According to HSE06+SOC, conduction electrons in half-Heusler SnRhNb has a Seebeck coefficient (1e+18 cm⁻³ doping, 600 K) of -534 μV K⁻¹, a Seebeck coefficient (1e+19 cm⁻³ doping, 600 K) of -338 μV K⁻¹, a Seebeck coefficient (1e+20 cm⁻³ doping, 600 K) of -159 μV K⁻¹ and a Seebeck coefficient (1e+21 cm⁻³ doping, 600 K) of -68 μV K⁻¹. At the GFN1-xTB (tight binding) level, 2H-WSe2 (+0.75% biaxial strain in the (0001) plane) shows a theoretical lowest direct bandgap of 1.861 eV. As measured, unstrained WSe2 (2H, P63/mmc) has a smallest direct gap of 1.78 eV (single crystal, 117 K, A exciton series limit, n = 2 to 5, thickness above 200 nm, exciton absorption series). According to DFT-r2SCAN, layered LiCoO2 (space group R-3m) has an E_form of -1.76 eV/atom. As measured, it has a formation enthalpy of -678.1 kJ/mol (powder, 298 K, high-temperature oxide melt drop solution calorimetry). According to optB88-vdW, NbTiGe2Si2 (space group C2) (-1.6% uniaxial strain along [010]) has an average DOS within approximately ±0.2 eV of the Fermi level of 0.332 states/eV per atom, an E(ε) − E(0) of 2.719 meV per atom and a uniaxial tensile stress (negative in compression) of -3.647 GPa. According to HSE06+SOC, hole-type charge carriers in antiperovskite Sr3SbN has a Seebeck coefficient (1e+18 cm⁻³ doping, 300 K) of 387 μV K⁻¹, a Seebeck coefficient (1e+19 cm⁻³ doping, 300 K) of 199 μV K⁻¹, a Seebeck coefficient (1e+20 cm⁻³ doping, 300 K) of 68 μV K⁻¹ and a Seebeck coefficient (1e+21 cm⁻³ doping, 300 K) of 30 μV K⁻¹. According to DFT-r2SCAN, LaPdPt2Ga2 (space group Cmmm) has an unscreened plasma frequency of 5.38 eV, a Fermi-surface rms average of vF of 7.30 ×10⁵ m/s, an electrical resistivity times electron MFP of 13.0 ×10⁻¹⁶ Ω m², a smallest intraband plasma frequency of 3.62 eV, a maximum plasma energy ħω_p of 7.73 eV and a best-axis ρλ of 7.06 ×10⁻¹⁶ Ω m². At the DD-RSH-CAM with spin-orbit coupling level, InAlSb2 (space group I-42d) shows a theoretical lowest direct band-to-band transition energy minus band gap in DD-RSH-CAM of 0.00 eV. At the DFT-r2SCAN level, TiPdZn (space group P-3m1) shows an EFG tensor eigenvalue Vzz for Ti of 1.40 ×10²¹ V/m², an electric field gradient asymmetry η at the titanium nucleus of 0.00, a magnitude of the Ti quadrupole coupling constant of 8.38 MHz, a frequency of the uppermost Ti NQR line of 1.80 MHz, an EFG tensor eigenvalue Vzz for Pd of 1.32 ×10²¹ V/m² and an electric field gradient asymmetry η at the palladium nucleus of 0.00. At the r²SCAN+rVV10 level, Ba2AcAg5Se6 (space group C2/m) shows an avg. Bader charge (Ag) of 0.24 e, an avg. Bader charge (Ba) of 1.46 e, an avg. Bader charge (Ac) of 1.96 e and an avg. Bader charge (Se) of -1.01 e. At the r²SCAN+rVV10 with HSE06 band edges level, a rhombohedral CsICl2(10-11)/cubic RuTe2(110) stack shows a valence-band offset (CsICl2 minus RuTe2) of -1.13 eV and a conduction-band offset (CsICl2 minus RuTe2) of 1.38 eV. According to DFT-r2SCAN, BiZnTi4 (space group Cmmm) has a logarithmic volume derivative of the magnetic moment of 3.13 and a hydrostatic bulk modulus of 103 GPa. At the DFT-r2SCAN level, antifluorite Be2B shows a B0 of 148 GPa. Experimentally, Be2B (Fm-3m) has a bulk modulus of 126 GPa (ceramic, ultrasonic velocity). According to r²SCAN+rVV10, C16H17ClO (space group P-1) has an energy above the hull (EAH) of 146 meV per atom, a crystal binding energy relative to isolated atoms of 4.90 eV/atom and a mass density of 1.43 g/cm³. At the r²SCAN+rVV10 level, C4H6CuN8 (space group P21/c) shows a N–H nearest-neighbor distance of 1.02 Å, a C–N nearest-neighbor distance of 1.17 Å and a Cu–N nearest-neighbor distance of 1.98 Å. According to DFT-r2SCAN, Zn10CaSr (space group Pmmm) has a density of states at the Fermi level of 0.32 per eV per atom. According to r²SCAN+U, CrYGeO5 (space group Pbam) (at 600 K) has a κph of 4.1 W/(m·K), an isotope-pure lattice thermal conductivity (LTC) of 4.1 W/(m·K), a lattice thermal conductivity at a grain size of 100 nm of 3.3 W/(m·K), a lattice thermal diffusivity (D_lat) of 1.2 mm²/s, an isochoric heat capacity Cv of 3.43 MJ/(m³ K) and a heat-capacity-weighted phonon–phonon linewidth in per cent of frequency of 3.6. According to r²SCAN+rVV10, ZrGeTe4 (space group Cmc21) has an effective mass of electrons in the layer plane of 0.37 m_0, a conduction-band density-of-states effective mass of 0.67 m_0, an effective density of states in the conduction band at 300 K of 1.4e+19 per cm³, an energy separation between the two lowest conduction bands of 0.00 eV, a mh* of 0.49 m_0 and an effective hole mass in the layer plane of 0.45 m_0. According to r²SCAN+rVV10, RhF4 (space group P21/c) has a first-order pressure coefficient of the electronic gap of 0.4 meV/GPa, a theoretical dE_g/d ln V of -0.01 eV, a theoretical volume deformation potential of the minimum direct band gap of -0.05 eV, a logarithmic volume derivative of the magnetic moment of 0.08 and a hydrostatic bulk modulus of 31.8 GPa. According to DFT-r2SCAN, a neutral N vacancy defect (Vac_{N}) in Pt2Zr4N (space group Fd-3m) (N-rich) has an energy of formation with atoms fixed at their unrelaxed positions of 4.79 eV and a net magnetic moment change Δμ of 0.0 Bohr magnetons. At the PET-OMat-S (machine-learned potential) level, LaIrRh (space group Imma) shows a G_VRH of 50.93 GPa, an E_Hill of 136.8 GPa, an isotropic Poisson ratio (VRH) of 0.343, a longitudinal wave velocity of the polycrystalline aggregate of 4.123 km s⁻¹, a transverse elastic wave velocity in the polycrystal of 2.016 km s⁻¹ and a ΘD (elastic) of 251.9 K. According to DFT-r2SCAN, Ag4CaF7 (space group P-1) has an Ag 4d projected DOS at the Fermi level (states/eV per Ag atom) of 0.17, a Ca 3d projected DOS at the Fermi level (states/eV per Ca atom) of 0.003 and a F 2p projected DOS at the Fermi level (states/eV per F atom) of 0.047. At the DFT-r2SCAN level, Ti3Cu4 on top of ZnTe(001) shows a specific interfacial energy of 0.31 J m-2. At the DFT-r2SCAN level, CaMg2Ge2 (space group P4/nmm) shows a volume per atom of 22.3 Å³/atom. At the DFT-r2SCAN level, a (10-10)-cut slab of InPdPtLa (about 8 Å thick, with Lu for the outermost La) shows a workfunction of 3.92 eV. At the r²SCAN+rVV10 level, YCuTe2 (space group P3m1) (remark: with spin-orbit coupling) shows an energy relative to the most stable decomposition products of 31 meV per atom. According to DFT-r2SCAN, a (10-1)-oriented surface of Sc6As5Te (space group C2/m) (Sc-terminated, with Sc4As5Te beneath) has a workfunction of 3.85 eV. According to DFT-r2SCAN, Zn3Co5 (space group Cmmm) has an unscreened plasma frequency of 5.34 eV, a Fermi-surface rms average of vF of 5.35 ×10⁵ m/s, an electrical resistivity times electron MFP of 12.5 ×10⁻¹⁶ Ω m², a smallest intraband plasma frequency of 4.84 eV, a maximum plasma energy ħω_p of 5.90 eV and a best-axis ρλ of 11.3 ×10⁻¹⁶ Ω m². At the BEEF-vdW level, ScInGa2N4 (space group P3m1) (at 4.5 GPa) shows a volume per atom of 13.3 Å³/atom. According to r²SCAN+U+rVV10, CoS2O6F2 (space group P-3) has an average cobalt spin moment with its induced spin polarisation included of 3 Bohr magnetons. At the r²SCAN+rVV10 level, GdBi6Ge5SbTe14 (space group Cm) (remark: the magnetic order is undecided) shows a magnetization M of 0.26 μB/atom. According to DFT-PBEsol, Co4Cu3Ge2 (space group P-3m1) has a B0 of 204 GPa. At the r²SCAN+SOC level, holes in antifluorite K2PtCl6 (space group Fm-3m) shows a largest ratio of power factor to scattering time at 300 K of 15 ×10¹⁰ W/(m K² s), a largest ratio of power factor to scattering time at 600 K of 20 ×10¹⁰ W/(m K² s) and a largest ratio of power factor to scattering time at 900 K of 21 ×10¹⁰ W/(m K² s).